- La2IrAgGe4 in Amm2: r²SCAN volume per atom 21.6 Å^3/atom
- AsI2 in P-1: rev-vdW-DF2 (remark: doubtful) volume per atom 36.9 Å^3/atom
- Ba4P in R-3m: r²SCAN volume per atom 58.2 Å^3/atom
- Sr3Ca2Bi2O2 in P-4m2: r²SCAN0 volume per atom 26.9 Å^3/atom
- BaSI in Immm: PET-MAD-S 1.6 (machine-learned potential) volume per atom 40.0 Å^3/atom
- TaHfRu6 in P4/mmm: BEEF-vdW volume per atom 15.2 Å^3/atom
- AlGa3S4F4 in P3m1: PET-MAD-S 1.6+D3(BJ) (machine-learned potential) volume per atom 19.0 Å^3/atom
- C16H14N4S2 in Pc: r²SCAN+rVV10 volume per atom 10.1 Å^3/atom
- K2Co3S4 in Fmmm: r²SCAN volume per atom 20.5 Å^3/atom
- NiCrTe4 in C2/m: r²SCAN+rVV10 volume per atom 24.8 Å^3/atom
- rock-salt LaS in Fm-3m: PET-OMat (a learned potential that was trained on PBE), at its own relaxed structure and not DFT's volume per atom 25.4 Å^3/atom; vs experiment: volume = 25.08 Å³/atom (diffraction)
- Hf3TaB4 in Pm: r²SCAN volume per atom 12.4 Å^3/atom
- SrNiSn2 in R-3m: r²SCAN volume per atom 25.1 Å^3/atom
- MgCdZn3Te5 in R3m: LDA volume per atom 29.6 Å^3/atom
- La2Ag2Al in Immm: r²SCAN volume per atom 25.6 Å^3/atom
- TlNO3 (thallium(I) nitrate) in R3m: vdW-DF-cx (remark: doubtful: it relaxed to a cell whose proportions differ from the given one's by over 8%) volume per atom 16.4 Å^3/atom; vs experiment: TlNO3 (Pnma): volume = 15.61 Å³/atom (300 K, diffraction)